Simulation summary

FeMnS2 (P-42c) | r2SCAN | density: 3.62 g/cm³ | energy above competing phases: 30 meV/atom | cohesive energy: 4.26 eV/atom
ScAuBe (P-62m) | r2SCAN | density: 8.52 g/cm³ | energy above competing phases: 115 meV/atom | cohesive energy: 4.23 eV/atom | states at Fermi level: 0.60 per eV per atom
Nowotny–Juza lithium zinc phosphide, -0.5% uniaxial strain along [001] | r2SCAN+D3(BJ) | volume: 15 Å³/atom; vs measured: unstrained LiZnP (F-43m): volume = 16.08 Å³/atom (diffraction)
S3Sb2Sc2SeTe2, ultrathin sheet | PBEsol | hole mass (harmonic mean over directions): 0.182 m_e
AlAs2B (P-4m2), at 2 GPa | PBEsol | lattice constant a: 3.621 Å | lattice constant c: 5.392 Å | density: 4.406 g/cm³ | mean distance to the nearest neighbour: 2.201 Å | shortest distance from As to its first shell of neighbours: 2.138 Å | longest distance from As to its first shell of neighbours: 2.390 Å
As2O6Sr (P-31m) | PBE | lowest optical phonon at the zone centre (negative if imaginary): 124.3 cm⁻¹
RuSbTcTi (F-43m) | r2SCAN+rVV10 | theoretical band gap: 0.0 eV
AlBN2 (R3m) | r2SCAN | theoretical smallest direct gap: 4.529 eV
ZrC2 (P6/mmm) | r2SCAN | volume: 10 Å³/atom
CsNi2Te2 (I4/mmm) | r2SCAN | density: 6.20 g/cm³ | energy above competing phases: 50 meV/atom | cohesive energy: 3.37 eV/atom | states at Fermi level: 0.74 per eV per atom
Cu3RhScZn (R3m) | PBEsol with the coupling to phonons | Sommerfeld coefficient γ: 17.18 mJ/(mol K²)
As2HgMg2 (P3m1) | r2SCAN+rVV10 | density: 6.17 g/cm³ | energy above competing phases: 96 meV/atom | cohesive energy: 2.53 eV/atom
Mn3Co2RuAs3 (Amm2) | r2SCAN | theoretical band gap: 0.0 eV
β-PbO (Pbcm) | rev-vdW-DF2 | density: 9.33 g/cm³ | energy above competing phases: -188 meV/atom; vs measured: density = 9640 kg/m³ (yellow, 298 K)
Cs2AgGeCl5 (Cm) | r2SCAN | theoretical band gap: 1.9 eV
antifluorite sodium selenide (Fm-3m) | r2SCAN+D4 | theoretical smallest direct gap: 2.712 eV